r2SCAN+rVV10 run on Mg2Cd2Te3Se [C2] finished: lattice thermal conductivity κa at 300 K from r2SCAN BTE calculations = 3.90 W/mK, b-axis lattice thermal conductivity at 300 K from the Boltzmann transport equation with r2SCAN = 4.14 W/mK, lattice contribution to the c-axis thermal conductivity at 300 K from Boltzmann transport theory at the r2SCAN level = 3.86 W/mK, phonon mean free path at which the normalized cumulative κL reaches 0.5 (BTE with r2SCAN, T = 300 K) = 132.3 nm, isotopically pure average lattice thermal conductivity at 300 K (r2SCAN, BTE) = 4.09 W/mK, relative weight of four-phonon processes in the scattering of heat-conducting phonons at 300 K (r2SCAN Boltzmann transport) = 19.1 %
r²SCAN run on antiperovskite Ca3SnO finished: lattice thermal conductivity κa at 300 K from r2SCAN BTE calculations = 6.98 W/mK, b-axis lattice thermal conductivity at 300 K from the Boltzmann transport equation with r2SCAN = 6.98 W/mK, lattice contribution to the c-axis thermal conductivity at 300 K from Boltzmann transport theory at the r2SCAN level = 6.98 W/mK, phonon mean free path at which the normalized cumulative κL reaches 0.5 (BTE with r2SCAN, T = 300 K) = 13.6 nm, isotopically pure average lattice thermal conductivity at 300 K (r2SCAN, BTE) = 7.16 W/mK, relative weight of four-phonon processes in the scattering of heat-conducting phonons at 300 K (r2SCAN Boltzmann transport) = 10.1 % [experiment: Ca3SnO (Pm-3m): thermal conductivity 1.7 W/(m K) (polycrystal, doped, 290 K, four-contact measurement)]
r2SCAN+rVV10 run on CuGaGe2P4 [I-42m] finished: lattice thermal conductivity κa at 300 K from r2SCAN BTE calculations = 59.57 W/mK, b-axis lattice thermal conductivity at 300 K from the Boltzmann transport equation with r2SCAN = 59.57 W/mK, lattice contribution to the c-axis thermal conductivity at 300 K from Boltzmann transport theory at the r2SCAN level = 53.41 W/mK, phonon mean free path at which the normalized cumulative κL reaches 0.5 (BTE with r2SCAN, T = 300 K) = 431.2 nm, isotopically pure average lattice thermal conductivity at 300 K (r2SCAN, BTE) = 63.45 W/mK, relative weight of four-phonon processes in the scattering of heat-conducting phonons at 300 K (r2SCAN Boltzmann transport) = 10.8 %
r²SCAN run on α-aluminum fluoride [R-3c] finished: lattice thermal conductivity κa at 300 K from r2SCAN BTE calculations = 18.22 W/mK, b-axis lattice thermal conductivity at 300 K from the Boltzmann transport equation with r2SCAN = 18.22 W/mK, lattice contribution to the c-axis thermal conductivity at 300 K from Boltzmann transport theory at the r2SCAN level = 25.60 W/mK, phonon mean free path at which the normalized cumulative κL reaches 0.5 (BTE with r2SCAN, T = 300 K) = 12.7 nm, isotopically pure average lattice thermal conductivity at 300 K (r2SCAN, BTE) = 20.68 W/mK, relative weight of four-phonon processes in the scattering of heat-conducting phonons at 300 K (r2SCAN Boltzmann transport) = 6.9 % [experiment: AlF3 (phase not stated): thermal conductivity 0.31 W/(m K) (cross-plane, 0.194-0.544 um film on sapphire)]
r2SCAN+rVV10 run on In5GeSb3Te [P1] finished: lattice thermal conductivity κa at 300 K from r2SCAN BTE calculations = 5.62 W/mK, b-axis lattice thermal conductivity at 300 K from the Boltzmann transport equation with r2SCAN = 5.95 W/mK, lattice contribution to the c-axis thermal conductivity at 300 K from Boltzmann transport theory at the r2SCAN level = 5.73 W/mK, phonon mean free path at which the normalized cumulative κL reaches 0.5 (BTE with r2SCAN, T = 300 K) = 179.1 nm, isotopically pure average lattice thermal conductivity at 300 K (r2SCAN, BTE) = 5.81 W/mK, relative weight of four-phonon processes in the scattering of heat-conducting phonons at 300 K (r2SCAN Boltzmann transport) = 17.2 %
r²SCAN run on Y2MnO4(AsO4) [I-4m2] (remark: without scattering by spins) finished: lattice thermal conductivity κa at 300 K from r2SCAN BTE calculations = 8.90 W/mK, b-axis lattice thermal conductivity at 300 K from the Boltzmann transport equation with r2SCAN = 8.90 W/mK, lattice contribution to the c-axis thermal conductivity at 300 K from Boltzmann transport theory at the r2SCAN level = 13.59 W/mK, isotopically pure average lattice thermal conductivity at 300 K (r2SCAN, BTE) = 10.47 W/mK, maximum directional lattice thermal conductivity at 300 K from the Boltzmann transport equation with r2SCAN = 13.59 W/mK
r2SCAN+rVV10 run on dolomite calcium magnesium carbonate [R-3] finished: lattice thermal conductivity κa at 300 K from r2SCAN BTE calculations = 7.91 W/mK, b-axis lattice thermal conductivity at 300 K from the Boltzmann transport equation with r2SCAN = 7.91 W/mK, lattice contribution to the c-axis thermal conductivity at 300 K from Boltzmann transport theory at the r2SCAN level = 6.43 W/mK, phonon mean free path at which the normalized cumulative κL reaches 0.5 (BTE with r2SCAN, T = 300 K) = 19.2 nm, isotopically pure average lattice thermal conductivity at 300 K (r2SCAN, BTE) = 7.46 W/mK, relative weight of four-phonon processes in the scattering of heat-conducting phonons at 300 K (r2SCAN Boltzmann transport) = 14.4 % [experiment: thermal conductivity 4.7 W/(m K) (dolomite, single crystal, in the basal plane, 298 K), thermal conductivity 4.3 W/(m K) (dolomite, single crystal, along c, 298 K)]
r²SCAN run on ordered Cd0.75Zn0.25Se [P-43m] finished: lattice thermal conductivity κa at 300 K from r2SCAN BTE calculations = 5.73 W/mK, b-axis lattice thermal conductivity at 300 K from the Boltzmann transport equation with r2SCAN = 5.73 W/mK, lattice contribution to the c-axis thermal conductivity at 300 K from Boltzmann transport theory at the r2SCAN level = 5.73 W/mK, phonon mean free path at which the normalized cumulative κL reaches 0.5 (BTE with r2SCAN, T = 300 K) = 134.8 nm, isotopically pure average lattice thermal conductivity at 300 K (r2SCAN, BTE) = 5.81 W/mK, relative weight of four-phonon processes in the scattering of heat-conducting phonons at 300 K (r2SCAN Boltzmann transport) = 24.3 %
r²SCAN run on Cu3TaTe4 [Fmm2] finished: lattice thermal conductivity κa at 300 K from r2SCAN BTE calculations = 2.62 W/mK, b-axis lattice thermal conductivity at 300 K from the Boltzmann transport equation with r2SCAN = 2.74 W/mK, lattice contribution to the c-axis thermal conductivity at 300 K from Boltzmann transport theory at the r2SCAN level = 1.62 W/mK, phonon mean free path at which the normalized cumulative κL reaches 0.5 (BTE with r2SCAN, T = 300 K) = 52.4 nm, isotopically pure average lattice thermal conductivity at 300 K (r2SCAN, BTE) = 2.34 W/mK, relative weight of four-phonon processes in the scattering of heat-conducting phonons at 300 K (r2SCAN Boltzmann transport) = 11.8 %
r²SCAN run on ferroelectric lithium niobate [R3c] finished: lattice thermal conductivity κa at 300 K from r2SCAN BTE calculations = 4.12 W/mK, b-axis lattice thermal conductivity at 300 K from the Boltzmann transport equation with r2SCAN = 4.12 W/mK, lattice contribution to the c-axis thermal conductivity at 300 K from Boltzmann transport theory at the r2SCAN level = 5.52 W/mK, phonon mean free path at which the normalized cumulative κL reaches 0.5 (BTE with r2SCAN, T = 300 K) = 13.6 nm, isotopically pure average lattice thermal conductivity at 300 K (r2SCAN, BTE) = 4.60 W/mK, relative weight of four-phonon processes in the scattering of heat-conducting phonons at 300 K (r2SCAN Boltzmann transport) = 8.0 % [experiment: thermal conductivity 4.5 W/(m K) (single crystal, in the basal plane, 300 K), thermal conductivity 4.4 W/(m K) (single crystal, along c, 300 K)]
r2SCAN+rVV10 run on ErGeH [Cmcm] (remark: without scattering by electrons; metallic, and in good metals electrons carry most of the heat; the lattice part leaves out scattering by electrons, so may be too high) finished: lattice thermal conductivity κa at 300 K from r2SCAN BTE calculations = 9.16 W/mK, b-axis lattice thermal conductivity at 300 K from the Boltzmann transport equation with r2SCAN = 4.84 W/mK, lattice contribution to the c-axis thermal conductivity at 300 K from Boltzmann transport theory at the r2SCAN level = 11.38 W/mK, isotopically pure average lattice thermal conductivity at 300 K (r2SCAN, BTE) = 8.83 W/mK, maximum directional lattice thermal conductivity at 300 K from the Boltzmann transport equation with r2SCAN = 11.38 W/mK
r²SCAN run on AlAsO4 (aluminum arsenate) [I-4] finished: lattice thermal conductivity κa at 300 K from r2SCAN BTE calculations = 8.22 W/mK, b-axis lattice thermal conductivity at 300 K from the Boltzmann transport equation with r2SCAN = 8.22 W/mK, lattice contribution to the c-axis thermal conductivity at 300 K from Boltzmann transport theory at the r2SCAN level = 5.60 W/mK, phonon mean free path at which the normalized cumulative κL reaches 0.5 (BTE with r2SCAN, T = 300 K) = 14.1 nm, isotopically pure average lattice thermal conductivity at 300 K (r2SCAN, BTE) = 7.35 W/mK, relative weight of four-phonon processes in the scattering of heat-conducting phonons at 300 K (r2SCAN Boltzmann transport) = 43.4 %
r²SCAN run on ordered Cd0.5Zn0.5Se [P-4m2] finished: lattice thermal conductivity κa at 300 K from r2SCAN BTE calculations = 7.32 W/mK, b-axis lattice thermal conductivity at 300 K from the Boltzmann transport equation with r2SCAN = 7.32 W/mK, lattice contribution to the c-axis thermal conductivity at 300 K from Boltzmann transport theory at the r2SCAN level = 6.50 W/mK, phonon mean free path at which the normalized cumulative κL reaches 0.5 (BTE with r2SCAN, T = 300 K) = 113.4 nm, isotopically pure average lattice thermal conductivity at 300 K (r2SCAN, BTE) = 7.19 W/mK, relative weight of four-phonon processes in the scattering of heat-conducting phonons at 300 K (r2SCAN Boltzmann transport) = 17.6 %
r2SCAN+rVV10 run on Zn3GeP2Se2 [Pm] (remark: without scattering by electrons) finished: lattice thermal conductivity κa at 300 K from r2SCAN BTE calculations = 13.09 W/mK, b-axis lattice thermal conductivity at 300 K from the Boltzmann transport equation with r2SCAN = 15.49 W/mK, lattice contribution to the c-axis thermal conductivity at 300 K from Boltzmann transport theory at the r2SCAN level = 12.57 W/mK, isotopically pure average lattice thermal conductivity at 300 K (r2SCAN, BTE) = 14.21 W/mK, maximum directional lattice thermal conductivity at 300 K from the Boltzmann transport equation with r2SCAN = 15.49 W/mK